| formula | space group | case | method | remark | result | measured |
|---|---|---|---|---|---|---|
| Bi₃PbSc₃Th | R3m, rhombohedral | - | PBEsol with the coupling to phonons | - | Sommerfeld coefficient γ 5.77 mJ/(mol K²) | - |
| Tl2MnFe2S5 | Imm2 | - | r²SCAN linear response, mean field | - | mean-field Néel temperature by linear response 1418 K | - |
| BiAc₂Po | P4/mmm, tetragonal | wavelength: 633, thickness: 10 | r²SCAN, from the optical spectrum | - | plasma energy of the free electrons 3.75 eV | - |
| Al2AsSb | P-4m2 | - | PBEsol on HSE06 bands with spin–orbit coupling | doubtful | hole mobility at 300 K (mean over directions) 490.5 cm²/(V s); hole mobility at 300 K (in the basal plane) 555.4 cm²/(V s); hole mobility at 300 K (along c) 360.7 cm²/(V s); hole mobility at 300 K (in the strained plane, on average) 555.4 cm²/(V s); hole mobility at 300 K (normal to the strained plane) 360.7 cm²/(V s) | - |
| AlGaPSb | Pmm2, orthorhombic | - | LDA | - | lowest optical phonon at the zone centre (negative if imaginary) 74.06 cm⁻¹ | - |
| AlNiLa₂O₆ | P4/mmm, tetragonal | - | vdW-DF-C09 | doubtful | net magnetic moment 0.0 μB per atom | - |
| alpha-GeSe | - | isolated sheet, 1L nanosheet | PBE0@PBE | - | calculated band gap 2.2 eV | GeSe (Pnma): band gap 1.26 eV (nanostructure, 4 layers, diffuse reflectance) |
| CrLiF₄ | Cmmm, orthorhombic | - | HSE06 | - | net magnetic moment 0.5 μB per atom | - |
| rhombohedral SmOF | - | temperature: 300 | r²SCAN | - | lattice thermal conductivity in its best direction at 300 K by the Boltzmann equation in r2SCAN 8.60 W/(m K); mean lattice thermal conductivity with one isotope of each element at 300 K by the Boltzmann equation in r2SCAN 7.70 W/(m K); share of the heat-carrying phonons' scattering that is by four-phonon collisions at 300 K by the Boltzmann equation in r2SCAN 5 %; free path beyond which half of the heat is carried at 300 K by the Boltzmann equation in r2SCAN 27.2 nm | - |
| Na2CuSbBr6 | R3 | - | r²SCAN | - | electronic permittivity 4.07 | - |
| cubic perovskite HgCsF₃ | - | at a pressure of 5 GPa | r²SCAN | - | mean electron effective mass 0.35 electron masses | - |
| Lu8Te | P-62m | - | r²SCAN+rVV10, from the Fermi surface | - | mean plasma frequency 2.71 eV | - |
| AlCuPt | P3m1, trigonal | - | LDA | - | formation energy -0.4 eV per atom | - |
| Mn2Cu3Si | P63/mmc | - | r²SCAN | - | net magnetic moment 0.0 μB per atom | - |
| MgCu2 | P6/mmm | on the lattice of LaCu2 | r²SCAN | - | elastic Debye temperature 155.6 K | unstrained MgCu2 (C15, Fd-3m): Debye temperature 332 K |
| wurtzite InN | P6₃mc, hexagonal | at a pressure of 1.5 GPa | PBEsol | - | volume 15 Å³ per atom | InN (P63mc) at ambient pressure: volume 15.39 Å³/atom (diffraction) |
| KCO₂F | P-42₁m, tetragonal | - | r²SCAN | - | density 2.41 g/cm³; energy above competing phases 40 meV/atom; cohesive energy 4.96 eV/atom | - |
| W2Cl6F | P42/mmc | - | r²SCAN+U | - | density 4.21 g/cm³ | - |
| BeMgS₂ | I-42d, tetragonal | - | r²SCAN | - | net magnetic moment 0.0 μB per atom | - |
| Zn₃NiBa₆ | C2/m, monoclinic | - | r²SCAN | - | largest atomic moment 0.08 μB; magnetisation 0.02 T; size of the spin polarisation at Fermi level 9 %; lead of parallel spins over the best other order 105 meV per magnetic atom | - |
| V2O3F | Cmcm | - | r²SCAN+U | - | formation energy -2.7 eV per atom | - |
| BiLiCs₂F₆ | Fm-3m, cubic | - | r²SCAN | - | density 5.61 g/cm³; cohesive energy 3.91 eV/atom | - |
| RhNb | P4/mmm, tetragonal | - | r²SCAN | - | density 10.40 g/cm³; mean distance to the nearest neighbour 2.787 Å; lattice constant a 2.848 Å; lattice constant c 3.853 Å; mean distance from the Rh site to its 14 nearest neighbours 2.957 Å | a = 2.842, c = 3.809 Å (diffraction) |
| B2 RhFe | - | - | PBEsol | - | density 10.29 g/cm³; states at Fermi level 0.35 per eV per atom | - |